Calculated properties

Compound	Space group	System	Method	Remark	Result	experiment
NbPdRh2	P4/mmm, #123	-	r2SCAN	-	Nb–Rh nearest-neighbor distance 2.73 Å; Rh–Pd nearest-neighbor distance 2.73 Å	-
Rb2B10O14(OH)4·H2O	P-1, #2	-	HSE06	-	theoretical lowest direct bandgap 7.78 eV; theoretical band gap including spin-orbit coupling 7.72 eV	-
DyErN4Sm2	P2/m, #10	-	r2SCAN	4f levels left out	E_hull 16 meV/atom; calculated density 9.37 g/cm^3	-
Sr6FeTi3O14	P4mm	-	r2SCAN+U	-	magnetic moment 0.17 μB/atom	-
Cu6La4MnS10	P-1, #2	-	r2SCAN	-	E_hull 6 meV/atom; E_coh 4.85 eV/atom; calculated density 5.36 g/cm^3	-
InKPSb3	Pnma, #62	-	r2SCAN	-	magnetic moment 0.00 μB/atom	-
SrLaGa3O7	Cmm2	Y on Sr's site, in the growth that favours it most	r2SCAN with HSE06 band edges	-	E_form at the VBM (q = +1) -2.94 eV; E_form at the VBM (q = -1) 6.33 eV	-
CuGaNi2	P4/mmm, #123	using the Ni2CuSn cell parameters	LDA	-	magnetic moment 0.00 μB/atom	-
As3Mg2PSi2	C2, #5	absolute temperature 600 K	r2SCAN	-	3rd-order/2nd-order force ratio in percent for thermal displacements with classical statistics 24; percent 4-phonon contribution to τ⁻¹ of heat-carrying phonons 14; 100 × κC/(κP + κC) 1	-
MnMoN2	Pbcm, #57	-	GW (G₀W₀@r2SCAN)	-	theoretical lowest direct bandgap 0.88 eV; theoretical band gap including spin-orbit coupling 0.84 eV; VBM quasiparticle weight Z 0.75; Z(CBM) 0.75	-
Co5GaSc5	Cmcm, #63	-	r2SCAN	-	principal component of the electric field gradient at the gallium site 11.5 ×10²¹ V/m²; Ga quadrupolar asymmetry parameter ηQ 0.77; magnitude of e²qQ/h at the Ga site 47.5 MHz; highest ν_NQR(Ga) 26.0 MHz	-
MgInCrO4	P4122	-	r2SCAN+U shifted to the HSE06 gap	-	RI (long-wavelength limit) 1.93; electronic dielectric constant 3.72; optical constant n at 589 nm 1.97; long-wavelength refractive-index anisotropy 0.003; birefringence Δn at 589 nm 0.003; Abbe number (νd) 35	-
C26H24Cl6N2O2Pt	P-1, #2	-	r2SCAN+rVV10	-	principal component of the electric field gradient at the nitrogen site 2.56 ×10²¹ V/m²; N quadrupolar asymmetry parameter ηQ 0.22; magnitude of e²qQ/h at the N site 1.27 MHz; highest ν_NQR(N) 1.02 MHz; principal component of the electric field gradient at the oxygen site -14.4 ×10²¹ V/m²; O quadrupolar asymmetry parameter ηQ 0.77	-
Br2ClHK4	P2/m, #10	-	LDA	doubtful: it includes the strain energy of another functional's geometry	ΔEf -1.56 eV/atom	-
Mg3Se4Te2Zn3	P3m1, #156	-	r2SCANh	-	theoretical energy gap 1.83 eV	-
BiIn2Mg3	P4/mmm, #123	-	r2SCAN	-	hyperbolic spectral bandwidth Δ(ħω) 0.00 eV; average interband ε₂ between 800 and 2500 nm 37	-
paralaurionite (ClHOPb)	-	-	r2SCAN+rVV10	without LO-TO splitting	top zone-centre optical mode 3721 cm-1	ClHOPb (Pnma): highest zone-centre phonon 3506 cm⁻¹ (Raman microscopy)
MgRh3C	Pm-3m	-	r2SCAN	-	atomic volume 13.1 Å³ per atom	-
KSb	P21/c, #14	-	r2SCAN+rVV10	-	calculated density 3.56 g/cm^3; energy relative to competing phases -42 meV/atom; E_coh 2.43 eV/atom	density 3.52 g/cm³ (X-ray)
sapphire (Al2O3)	-	Hf substituting for Al neighboring N substituting for O (Hf_Al–N_O)	HSE06	Hf_Al–N_O(+4) may not be converged	association energy for Hf_Al⁺ + N_O³⁺ → (Hf_Al-N_O)⁴⁺ (positive = bound) -1.27 eV	-
Ba3SrZn2W2O12	R3m	-	r2SCAN	-	W–O nearest-neighbor distance 1.92 Å; Zn–O nearest-neighbor distance 2.10 Å; Sr–O nearest-neighbor distance 2.83 Å; Ba–O nearest-neighbor distance 2.84 Å	-
BrClH4Hg2N2	Pmm2, #25	-	HSE06	-	largest H–ligand distance in the first coordination shell 1.022 Å	-
Li3Dy2TmSe6	C2/m	-	HSE06	4f levels left out	theoretical lowest direct bandgap 2.98 eV	-
Ga3AlPAs3	Pmm2	-3% uniaxial strain along [100]	SCAN	-	energy difference ΔE with respect to the unstrained lattice 8.405 meV/atom; axial stress under uniaxial loading (tensile positive) -4.158 GPa	-